{"compound": "Sn3Y10Te3", "space_group": "P-62m", "method": "r2SCAN", "spontaneous magnetization [T]": 0.081, "degree of spin polarisation at the Fermi energy [%]": -1}
{"compound": "Pd14FeCr", "space_group": "P4/mmm", "method": "r2SCAN", "spontaneous magnetization [T]": 0.17, "degree of spin polarisation at the Fermi energy [%]": -56}
{"compound": "Ir3NpCs2O12", "space_group": "R-3m", "method": "r2SCAN", "spontaneous magnetization [T]": 0.012, "degree of spin polarisation at the Fermi energy [%]": 25}
{"compound": "NpFr4F10", "space_group": "I4/m", "method": "r²SCAN+U", "spontaneous magnetization [T]": 0.031}
{"compound": "PtPd3Ni2", "space_group": "C2/m", "method": "r2SCAN", "spontaneous magnetization [T]": 0.44, "degree of spin polarisation at the Fermi energy [%]": -54}
{"compound": "Ni4CaP2", "space_group": "R-3m", "method": "r2SCAN", "spontaneous magnetization [T]": 0.15, "degree of spin polarisation at the Fermi energy [%]": -4}
{"compound": "MgEuSi", "space_group": "Pnma", "experimental value": "saturation moment per atom = 2.3 μB (powder, 3 K, vibrating sample magnetometry)", "method": "r2SCAN", "spontaneous magnetization [T]": 1.14, "degree of spin polarisation at the Fermi energy [%]": 100}
{"compound": "CuFeLa3", "space_group": "C2/m", "method": "r2SCAN", "spontaneous magnetization [T]": 0.23, "degree of spin polarisation at the Fermi energy [%]": -15}
{"compound": "PtIrNi14", "space_group": "Amm2", "method": "r2SCAN", "spontaneous magnetization [T]": 0.71, "degree of spin polarisation at the Fermi energy [%]": -66}
{"compound": "USeBr", "space_group": "P-1", "method": "r²SCAN+rVV10", "spontaneous magnetization [T]": 0.38}
{"compound": "Co3TaTi2", "space_group": "Imma", "method": "r2SCAN", "spontaneous magnetization [T]": 0.53, "degree of spin polarisation at the Fermi energy [%]": 70}
{"compound": "MnCrB4", "space_group": "P6/mmm", "method": "r2SCAN", "spontaneous magnetization [T]": 0.17, "degree of spin polarisation at the Fermi energy [%]": -43}